Calculated properties

La4As2O4S5 (P1, No. 1)
functional: r2SCAN meta-GGA
remark: signs depend on the cell's orientation
linear EO (Pockels) coefficient r41: 0.31 pm/V
linear EO (Pockels) coefficient r52: 0.27 pm/V
linear EO (Pockels) coefficient r31: -0.26 pm/V
linear EO (Pockels) coefficient r62: -0.24 pm/V
linear EO (Pockels) coefficient r42: 0.11 pm/V
linear EO (Pockels) coefficient r53: -0.01 pm/V

PbCd5Te2S4 (P1, No. 1)
functional: GGA-PBEsol
polycrystalline longitudinal sound velocity: 3.034 km/s
S-wave velocity of the polycrystalline material: 1.343 km/s
Debye temperature from elastic constants: 147.3 K

Cs2RbLuF6 (Fm-3m, No. 225)
functional: r2SCAN meta-GGA
modulus of rigidity (G): 13.0 GPa
E: 34.4 GPa
Poisson coefficient: 0.33
ρ: 4.84 g cm⁻³
bulk modulus of elasticity: 33.4 GPa
universal anisotropy: 3.5

MgLaCd (Cmcm, No. 63)
functional: r2SCAN meta-GGA
remark: doubtful: the cell and its end members may not have kept one structure
E_mix (ref. MgLa2 and MgCd2, both I4/mmm): -194.5 meV atom⁻¹

AgAsO3 (C2/m, No. 12)
functional: HSE06 hybrid DFT
high-frequency relative permittivity: 3.93
real part of the refractive index: 1.98
optical anisotropy Δn: 0.077
sub-bandgap reflectance: 0.109
optical polarizability: 7.19 Å³ per formula unit

L12 PdAu3
functional: HSE06, corrected for spin-orbit coupling
formation energy from the elements: -0.1 eV/atom
observed: PdAu3 (alloy, Fm-3m): formation enthalpy = -32 kJ/mol (298 K, direct reaction calorimetry)

AmTl9Po6 (I4/m, No. 87)
functional: r²SCAN+rVV10
avg. Bader charge (Am): 1.35 e
avg. Bader charge (Tl): 0.32 e
avg. Bader charge (Po): -0.70 e

Rb3PaO4 (Cmmm, No. 65)
functional: r2SCAN meta-GGA
hole effective mass along [010]: 1.4 m_e
m_h* along a: 5.4 m_e
m*_h,∥c: 5.5 m_e